Benchmark for rock-salt CaTe

Volume
- lab: 31.93 Å³/atom (diffraction)
- calculated, PW91: 32.59 Å³/atom
- calculated, PBEsol+D3(BJ): 29.74 Å³/atom
- calculated, PBE+rVV10L: 32.07 Å³/atom
- calculated, RPBE: 34.12 Å³/atom
- calculated, GGA-PBEsol: 31.24 Å³/atom
- calculated, vdW-DF3-opt2: 31.58 Å³/atom
- calculated, r2SCANh: 32.49 Å³/atom
- calculated, HSE: 32.48 Å³/atom
- calculated, PBEsol+D3(BJ)+SOC: 29.78 Å³/atom
- calculated, WC: 31.2 Å³/atom
- calculated, r2SCAN+D3: 31.8 Å³/atom
- calculated, GGA-PBE: 32.66 Å³/atom
- calculated, r²SCAN: 32.54 Å³/atom
- calculated, PET-MAD-S 1.6 (machine-learned potential): 32.55 Å³/atom

Band gap
- lab: 4.1 eV (optical gap)
- calculated, GW (G0W0@PBE): 2.77 eV
- calculated, CAM-B3LYP, on the r2SCAN+rVV10 structure: 4.98 eV
- calculated, rSCAN: 1.94 eV
- calculated, PBEsol with ACBN0's U's, on the r2SCAN+rVV10 structure: 2.65 eV
- calculated, r2SCANh, on the r2SCAN+rVV10 structure: 2.43 eV
- calculated, PBE0: 2.99 eV
- calculated, GW (G0W0@r2SCAN): 3.19 eV
- calculated, GW (G0W0@LDA): 2.64 eV
- calculated, DD-r2SCANH with spin-orbit coupling, on the r2SCAN+rVV10 structure: 2.49 eV
- calculated, GGA-PBE: 1.55 eV
- calculated, HSE06, on the r2SCAN+rVV10 structure: 2.28 eV
- calculated, G0W0@HSE06, on the r2SCAN+rVV10 structure: 3.21 eV
- calculated, LDA: 1.23 eV
- calculated, GGA-PBEsol: 1.35 eV

Cohesive energy
- lab: 662 kJ/mol, or 3.43 eV per atom (heats of formation)
- calculated, GGA-PBE: 3.82 eV/atom
- calculated, r²SCAN: 4.1 eV/atom
- calculated, AFQMC on cohesion (with the RPA's size correction): 3.99 eV/atom
- calculated, the RPA on formation and cohesion (on r2SCAN's orbitals): 3.77 eV/atom
- calculated, diffusion Monte Carlo on cohesion (with LDA's fixed nodes): 4.05 eV/atom
- calculated, r2SCAN+rVV10: 4.29 eV/atom

Density
- lab: 4.33 g/cm³ (B1)
- calculated, HSEsol: 4.41 g/cm³
- calculated, LDA: 4.625 g/cm³
- calculated, HSE: 4.29 g/cm³
- calculated, r2SCANh: 4.28 g/cm³
- calculated, GGA-PBE: 4.251 g/cm³
- calculated, r2SCAN+rVV10: 4.35 g/cm³
- calculated, PBE0: 4.29 g/cm³
- calculated, GGA-PBEsol: 4.459 g/cm³
- calculated, HSE06+D3: 4.58 g/cm³
- calculated, r²SCAN: 4.29 g/cm³

Entropy at 300 K
- lab: 80.8 J/(mol K) (standard entropy, 298 K)
- lab: 77 J/(mol K) (standard entropy, cubic)
- calculated, PET-OMAD-S (machine-learned potential): 80.66 J/(K mol CaTe)
- calculated, GGA-PBEsol: 80.78 J/(K mol CaTe)
- calculated, r²SCAN: 80.54 J/(K mol CaTe)
- calculated, GGA-PBE: 82.92 J/(K mol CaTe)
- calculated, LDA: 78.8 J/(K mol CaTe)

Lattice constant a
- lab: 6.356 Å (NaCl type, 298 K)
- calculated, PBE+D3: 6.291 Å
- calculated, vdW-DF2: 6.511 Å
- calculated, GGA-PBE: 6.399 Å
- calculated, r2SCAN+rVV10: 6.348 Å
- calculated, GGA-PBEsol: 6.298 Å
- calculated, rev-vdW-DF2: 6.339 Å
- calculated, r2SCAN-L: 6.357 Å
- calculated, LAK: 6.454 Å
- calculated, PBE0: 6.381 Å
- calculated, LDA: 6.213 Å
- calculated, HSE: 6.381 Å
- calculated, r²SCAN: 6.387 Å
- calculated, OFR2: 6.307 Å
- calculated, BLYP: 6.497 Å

Bulk modulus
- lab: 42 GPa (powder)
- calculated, B3LYP: 36.3 GPa
- calculated, PBE0: 39.3 GPa
- calculated, PET-OMat, Reuss's bound at 300 K, on a structure that the potential relaxed and DFT didn't: 34.5 GPa
- calculated, revTPSS: 37.7 GPa
- calculated, HSE: 39.1 GPa
- calculated, optB86b-vdW: 39.8 GPa
- calculated, GGA-PBEsol: 40.61 GPa
- calculated, r2SCAN+rVV10: 42 GPa
- calculated, r²SCAN: 40 GPa
- calculated, MS2: 39.2 GPa
- calculated, LDA: 44.54 GPa
- calculated, r2SCAN+rVV10, Reuss's bound at 300 K: 39.8 GPa
- calculated, GGA-PBE: 37.25 GPa
- calculated, vdW-DF-cx: 39.6 GPa

Formation energy
- lab: -263.6 kJ/mol, or -1.366 eV/atom (formation enthalpy, B1, 298.15 K)
- lab: -65 kcal/mol, or -1.41 eV/atom (formation enthalpy, NaCl type, 298 K)
- calculated, r2SCAN-L: -1.847 eV/atom
- calculated, OFR2: -1.774 eV/atom
- calculated, GGA-PBEsol: -1.654 eV/atom
- calculated, SCAN: -1.837 eV/atom
- calculated, vdW-DF-cx: -1.704 eV/atom
- calculated, GGA-PBE: -1.656 eV/atom
- calculated, PBE0: -1.872 eV/atom
- calculated, LDA: -1.715 eV/atom
- calculated, optB88-vdW: -1.773 eV/atom
- calculated, HSE06, corrected for spin-orbit coupling: -1.836 eV/atom
- calculated, PET-OMAD-S (machine-learned potential): -1.663 eV/atom
- calculated, r²SCAN: -1.925 eV/atom
- calculated, HSE: -1.846 eV/atom
- calculated, PBE+D3: -1.695 eV/atom